Computed values

Formula; Space group; Method; Result; experiment
La2Rh3Ga2; Cmcm; r2SCAN; "energy above the ground-state hull 84 meV per atom; cohesion energy 5.06 eV/atom; total density of states (TDOS) at E_F 0.47 per eV per atom; unrenormalized Sommerfeld coefficient γ_0 7.77 mJ/(mol K²); density 8.53 g/cm3"; -
NiRuZnGa; Pmmm; r2SCAN; "energy above the ground-state hull 8 meV per atom; cohesion energy 4.11 eV/atom; total density of states (TDOS) at E_F 0.37 per eV per atom; unrenormalized Sommerfeld coefficient γ_0 3.44 mJ/(mol K²); density 9.68 g/cm3"; -
ScPt2Al2; P2_1/m; r2SCAN; "energy above the ground-state hull 82 meV per atom; cohesion energy 5.63 eV/atom; total density of states (TDOS) at E_F 0.28 per eV per atom; unrenormalized Sommerfeld coefficient γ_0 3.35 mJ/(mol K²); density 9.41 g/cm3; formation enthalpy with spin-orbit coupling -1.100 eV/atom"; -
CsV5Se8; C2/m; r2SCAN; "energy above the ground-state hull 4 meV per atom; cohesion energy 4.24 eV/atom; total density of states (TDOS) at E_F 0.22 per eV per atom; unrenormalized Sommerfeld coefficient γ_0 7.1 mJ/(mol K²); density 5.45 g/cm3"; -
ZnNi2SbO6; R3; r2SCAN+U; "energy above the ground-state hull 63 meV per atom; total density of states (TDOS) at E_F 0.03 per eV per atom; unrenormalized Sommerfeld coefficient γ_0 0.7 mJ/(mol K²); density 6.40 g/cm3; formation enthalpy with spin-orbit coupling -1.402 eV/atom"; -
LuNiPb; P-62m; r2SCAN; "energy above the ground-state hull 5 meV per atom; cohesion energy 4.37 eV/atom; total density of states (TDOS) at E_F 0.34 per eV per atom; unrenormalized Sommerfeld coefficient γ_0 2.43 mJ/(mol K²); density 12.34 g/cm3; formation enthalpy with spin-orbit coupling -0.446 eV/atom"; -
Sr3Tl2Pb; Cmmm; r2SCAN; "energy above the ground-state hull 22 meV per atom; cohesion energy 2.63 eV/atom; total density of states (TDOS) at E_F 0.51 per eV per atom; unrenormalized Sommerfeld coefficient γ_0 7.20 mJ/(mol K²); density 7.17 g/cm3; formation enthalpy with spin-orbit coupling -0.623 eV/atom"; -
Sc2Ni3; Immm; r2SCAN; "energy above the ground-state hull 56 meV per atom; cohesion energy 4.83 eV/atom; total density of states (TDOS) at E_F 1.08 per eV per atom; unrenormalized Sommerfeld coefficient γ_0 12.75 mJ/(mol K²); density 5.93 g/cm3"; -
SrAg6Ga4; P-6m2; r2SCAN; "energy above the ground-state hull 71 meV per atom; cohesion energy 2.91 eV/atom; total density of states (TDOS) at E_F 0.36 per eV per atom; unrenormalized Sommerfeld coefficient γ_0 9.2 mJ/(mol K²); density 8.00 g/cm3"; -
TaNb6Ru5; Cmmm; r2SCAN; "energy above the ground-state hull 74 meV per atom; cohesion energy 6.74 eV/atom; total density of states (TDOS) at E_F 0.92 per eV per atom; unrenormalized Sommerfeld coefficient γ_0 26.0 mJ/(mol K²); density 10.71 g/cm3; formation enthalpy with spin-orbit coupling -0.242 eV/atom"; -
Ti3NbGa2C2; P3m1; r2SCAN; "energy above the ground-state hull 1 meV per atom; cohesion energy 5.98 eV/atom; total density of states (TDOS) at E_F 0.35 per eV per atom; unrenormalized Sommerfeld coefficient γ_0 6.64 mJ/(mol K²); density 6.02 g/cm3"; -
Mn3Pt4Cu; Pmmm; r2SCAN; "energy above the ground-state hull 0.0 meV per atom; cohesion energy 5.17 eV/atom; total density of states (TDOS) at E_F 0.23 per eV per atom; unrenormalized Sommerfeld coefficient γ_0 4.40 mJ/(mol K²); density 14.54 g/cm3; formation enthalpy with spin-orbit coupling -0.612 eV/atom"; -
Ta2NbSi2; P4/mbm; r2SCAN; "energy above the ground-state hull 58 meV per atom; cohesion energy 6.96 eV/atom; total density of states (TDOS) at E_F 0.61 per eV per atom; unrenormalized Sommerfeld coefficient γ_0 7.15 mJ/(mol K²); density 10.8 g/cm3; formation enthalpy with spin-orbit coupling -0.622 eV/atom"; -
SrNiGe2Si; I4mm; r2SCAN; "energy above the ground-state hull 90 meV per atom; cohesion energy 4.22 eV/atom; total density of states (TDOS) at E_F 0.33 per eV per atom; unrenormalized Sommerfeld coefficient γ_0 3.95 mJ/(mol K²); density 5.79 g/cm3"; -
VRu3Si; Cmcm; r2SCAN; "energy above the ground-state hull 62 meV per atom; cohesion energy 6.10 eV/atom; total density of states (TDOS) at E_F 0.51 per eV per atom; unrenormalized Sommerfeld coefficient γ_0 6.00 mJ/(mol K²); density 9.71 g/cm3"; -
Sc4Ru3Ge; R-3m; r2SCAN; "energy above the ground-state hull 16 meV per atom; cohesion energy 5.54 eV/atom; total density of states (TDOS) at E_F 0.44 per eV per atom; unrenormalized Sommerfeld coefficient γ_0 8.24 mJ/(mol K²); density 6.89 g/cm3"; -
PdAg2Au6; C2/m; r2SCAN; "energy above the ground-state hull 68 meV per atom; cohesion energy 3.39 eV/atom; total density of states (TDOS) at E_F 0.26 per eV per atom; unrenormalized Sommerfeld coefficient γ_0 5.58 mJ/(mol K²); density 15.67 g/cm3; formation enthalpy with spin-orbit coupling -0.014 eV/atom"; -
ZnMn4S8; R-3m; r2SCAN; "energy above the ground-state hull 67 meV per atom; cohesion energy 3.72 eV/atom; total density of states (TDOS) at E_F 0.21 per eV per atom; unrenormalized Sommerfeld coefficient γ_0 6.5 mJ/(mol K²); density 3.70 g/cm3"; -
Ag2Te; Pmmn; r2SCAN; "energy above the ground-state hull 15 meV per atom; cohesion energy 2.76 eV/atom; total density of states (TDOS) at E_F 0.006 per eV per atom; unrenormalized Sommerfeld coefficient γ_0 0.045 mJ/(mol K²); density 7.78 g/cm3; formation enthalpy with spin-orbit coupling -0.081 eV/atom"; "Ag2Te (P21/c): cohesive energy 2.82 eV per atom (heats of formation), formation enthalpy -37.3 kJ/mol; Ag2Te (hessite, III, monoclinic, P21/c): density 8.405 g/cm³ (298 K, X-ray density)"
PuGe2; I4_1/amd; r2SCAN; "energy above the ground-state hull 60 meV per atom; cohesion energy 4.14 eV/atom; total density of states (TDOS) at E_F 0.62 per eV per atom; unrenormalized Sommerfeld coefficient γ_0 4.35 mJ/(mol K²); density 9.86 g/cm3; formation enthalpy with spin-orbit coupling -0.442 eV/atom"; density 10.98 g/cm³ (ThSi2 type, X-ray)
NiCu2Au; Pmmm; r2SCAN; "energy above the ground-state hull 66 meV per atom; cohesion energy 3.93 eV/atom; total density of states (TDOS) at E_F 0.38 per eV per atom; unrenormalized Sommerfeld coefficient γ_0 3.60 mJ/(mol K²); density 12.5 g/cm3; formation enthalpy with spin-orbit coupling 0.021 eV/atom"; -
V2WRu3; P4/mmm; r2SCAN; "energy above the ground-state hull 83 meV per atom; cohesion energy 6.20 eV/atom; total density of states (TDOS) at E_F 0.83 per eV per atom; unrenormalized Sommerfeld coefficient γ_0 11.82 mJ/(mol K²); density 11.79 g/cm3; formation enthalpy with spin-orbit coupling -0.162 eV/atom"; -
Rb2SrCr3H12; R-3m; r2SCAN; "energy above the ground-state hull 24 meV per atom; cohesion energy 2.57 eV/atom; total density of states (TDOS) at E_F 0.07 per eV per atom; unrenormalized Sommerfeld coefficient γ_0 2.9 mJ/(mol K²); density 3.10 g/cm3"; -
NbV2Ir; Ama2; r2SCAN; "energy above the ground-state hull 55 meV per atom; cohesion energy 6.21 eV/atom; total density of states (TDOS) at E_F 0.52 per eV per atom; unrenormalized Sommerfeld coefficient γ_0 4.96 mJ/(mol K²); density 10.91 g/cm3; formation enthalpy with spin-orbit coupling -0.493 eV/atom"; -
Sr10CuFe4O20; I4/m; r2SCAN+U; "energy above the ground-state hull 3 meV per atom; total density of states (TDOS) at E_F 0.06 per eV per atom; unrenormalized Sommerfeld coefficient γ_0 5.2 mJ/(mol K²); density 5.36 g/cm3"; -
Y3MgAl8; R3m; r2SCAN; "energy above the ground-state hull 23 meV per atom; cohesion energy 4.00 eV/atom; total density of states (TDOS) at E_F 0.61 per eV per atom; unrenormalized Sommerfeld coefficient γ_0 17.3 mJ/(mol K²); density 3.55 g/cm3"; -
Sr2Ag3Al5; Ibam; r2SCAN; "energy above the ground-state hull 24 meV per atom; cohesion energy 3.29 eV/atom; total density of states (TDOS) at E_F 0.42 per eV per atom; unrenormalized Sommerfeld coefficient γ_0 9.9 mJ/(mol K²); density 4.80 g/cm3"; -
Ca2MgPt4Ga3; P-4m2; r2SCAN; "energy above the ground-state hull 3 meV per atom; cohesion energy 4.67 eV/atom; total density of states (TDOS) at E_F 0.35 per eV per atom; unrenormalized Sommerfeld coefficient γ_0 8.3 mJ/(mol K²); density 9.65 g/cm3; formation enthalpy with spin-orbit coupling -0.926 eV/atom"; -
Y6Mg5Au; Cmmm; r2SCAN; "energy above the ground-state hull 34 meV per atom; cohesion energy 3.29 eV/atom; total density of states (TDOS) at E_F 0.83 per eV per atom; unrenormalized Sommerfeld coefficient γ_0 23.4 mJ/(mol K²); density 4.41 g/cm3; formation enthalpy with spin-orbit coupling -0.237 eV/atom"; -
Y2TiCo2; Immm; r2SCAN; "energy above the ground-state hull 129 meV per atom; cohesion energy 4.56 eV/atom; total density of states (TDOS) at E_F 0.69 per eV per atom; unrenormalized Sommerfeld coefficient γ_0 8.20 mJ/(mol K²); density 5.90 g/cm3"; -
HfCoGa; P-62m; r2SCAN; "energy above the ground-state hull 0.0 meV per atom; cohesion energy 5.16 eV/atom; total density of states (TDOS) at E_F 0.58 per eV per atom; unrenormalized Sommerfeld coefficient γ_0 4.11 mJ/(mol K²); density 11.27 g/cm3; formation enthalpy with spin-orbit coupling -0.517 eV/atom"; -
MgZr2Pd3; P4/mmm; r2SCAN; "energy above the ground-state hull 54 meV per atom; cohesion energy 4.87 eV/atom; total density of states (TDOS) at E_F 0.69 per eV per atom; unrenormalized Sommerfeld coefficient γ_0 9.78 mJ/(mol K²); density 8.19 g/cm3"; -